DFT results

Crystal & Symmetry & System & Method & Remark & Result & experimental value \\
\hline
rock-salt beryllium oxide & - & - & HSE06@PBE & - & calculated smallest direct gap 10.66 eV & BeO (P63mc): band gap = 10.59 eV (ground-state structure, not zinc-blende; at Γ) \\
2H-silicon carbide & - & pressurized to 10 GPa & PBE & - & calculated smallest direct gap 4.085 eV & SiC (3C, F-43m) at ambient pressure: smallest direct gap = 6.0 eV (298 K) \\
trigonal AlIn$_2$N$_3$ & #164 & - & PBE & - & calculated smallest direct gap 0.951 eV & - \\
tetragonal AlAs$_2$Ga$_2$N & #119 & (001)-plane biaxial strain: +2% & PBE & doubtful: the gap is so narrow that the bands may be crossed or inverted & calculated smallest direct gap 0.035 eV & - \\
monoclinic LuO$_8$ScTa$_2$ & #3 & - & PBE0 & - & calculated smallest direct gap 6.461 eV & - \\
T2-Al$_2$C$_2$Mg & #164 & (11$\bar{2}$0)-plane biaxial strain: -0.8% & HSE06 & - & calculated smallest direct gap 3.923 eV & - \\
rhombohedral AlN$_2$Sc & #160 & +1% [1$\bar{1}$00] uniaxial strain & PBE & - & calculated smallest direct gap 3.158 eV & - \\
cubic beryllium sulfide & #216 & cell parameters taken from BeSe & PBEsol & - & calculated smallest direct gap 4.425 eV & - \\
orthorhombic K$_2$NbO$_6$Ta & #38 & - & PBEsol & - & calculated smallest direct gap 1.873 eV & - \\
rock-salt barium telluride & - & (001)-plane biaxial strain: +1% & WC & - & calculated smallest direct gap 1.780 eV & - \\
dolomite C$_2$CaMgO$_6$ & - & (0001)-plane biaxial strain: -1% & HSE06@PBE & - & calculated smallest direct gap 7.707 eV & - \\
tetragonal As$_4$Ga$_3$In & #121 & - & PBEsol & doubtful: the gap is so narrow that the bands may be crossed or inverted & calculated smallest direct gap 0.121 eV & In0.25Ga0.75As (alloy, F-43m): band gap = 1.18 eV (film, strained on GaAs, optical measurement) \\
niningerite (magnesium sulfide) & - & uniaxial [110] strain of +3%, laterally clamped & HSE06@PBE & - & calculated smallest direct gap 4.534 eV & - \\
ScAlO3 & R3c & (11-20) surface, 10.2 Å film & PBEsol & - & calculated smallest direct gap 3.872 eV & - \\
Sn3S4Se2 & P3m1 & +3.6% biaxial strain in the (0001) plane & HSE06@PBE & - & calculated smallest direct gap 1.155 eV & - \\
rhombohedral RbS$_2$Y & #166 & under biaxial strain of +1.6% in the (0001) plane, other dimensions fixed & mBJ & - & calculated smallest direct gap 3.938 eV & - \\
cubic cesium auride & #221 & (001)-plane biaxial strain: +0.5% & PBEsol+D3 & - & calculated smallest direct gap 1.155 eV & - \\
B3 aluminum phosphide & - & under biaxial strain of +1.6% in the (110) plane, other dimensions fixed & GW (G0W0 from LDA) & - & calculated smallest direct gap 3.603 eV & unstrained AlP (zincblende, F-43m): smallest direct gap = 3.62 eV (300 K, excitonic gap, photoluminescence) \\
tetragonal AsB$_2$Bi & #115 & cell parameters taken from B$_2$AsSb & PBE & - & calculated smallest direct gap 0.798 eV & - \\
antifluorite lithium sulfide & - & (110)-plane biaxial strain: +3% & GLLB-SC & - & calculated smallest direct gap 6.668 eV & - \\
TiNiSn & F-43m & on the lattice of HfNiSn & PBEsol0 & - & calculated smallest direct gap 2.174 eV; largest spin moment on one atom 0.000 μB & - \\
orthorhombic cesium peroxide & #71 & (001)-plane biaxial strain: -1.2% & HSE06@PBE & - & calculated smallest direct gap 3.497 eV & - \\
sphalerite-type cadmium telluride & - & - & GW (G0W0 from PBE) & - & calculated smallest direct gap 1.518 eV & band gap = 1.5 eV (zinc blende) \\
orthorhombic BInN$_2$ & #25 & - & HSE06@PBE & - & calculated smallest direct gap 1.954 eV & - \\
trigonal MgO$_4$Zn$_3$ & #156 & (11$\bar{2}$0)-plane biaxial strain: -1.2% & PBE0@PBE & - & calculated smallest direct gap 3.751 eV & Mg0.25Zn0.75O (alloy, wurtzite, P63mc): band gap = 3.8 eV (film, 300 K, optical absorption) \\
hexagonal lithium borocarbide & #194 & - & HSE06@PBE & - & calculated smallest direct gap 1.949 eV & - \\
orthorhombic AlGa$_2$Sb$_3$(100) surface & #44 & 6.6 Å slab & HSE06@PBE & - & calculated smallest direct gap 1.082 eV & - \\
rock-salt lithium chloride & - & under biaxial strain of +3.6% in the (001) plane, other dimensions fixed & PBE & - & calculated smallest direct gap 5.862 eV & unstrained LiCl (NaCl structure, Fm-3m): band gap = 9.5 eV (approximate value) \\
rhombohedral sodium azide & #166 & under biaxial strain of +1.6% in the (0001) plane, other dimensions fixed & r²SCAN+rVV10 & - & calculated smallest direct gap 4.861 eV & - \\
4H-zinc sulfide & #186 & initial space group P63mc & PBEsol & - & calculated smallest direct gap 2.122 eV & band gap = 3.85 eV (4H) \\
tetragonal Al$_2$BInN$_4$ & #111 & - & PBE0@PBE & - & calculated smallest direct gap 3.939 eV & - \\
trigonal Pb$_3$SeTe$_2$ & #156 & - & PBEsol & - & calculated smallest direct gap 0.842 eV & - \\